Experiment gives La3Co2Sn7 (Cmmm) a volume of 24.28 Å³/atom (diffraction). When La3Co2Sn7 (Cmmm) is calculated with SevenNet-l3i5 (machine-learned potential), the V/N is 25.0 Å^3/atom.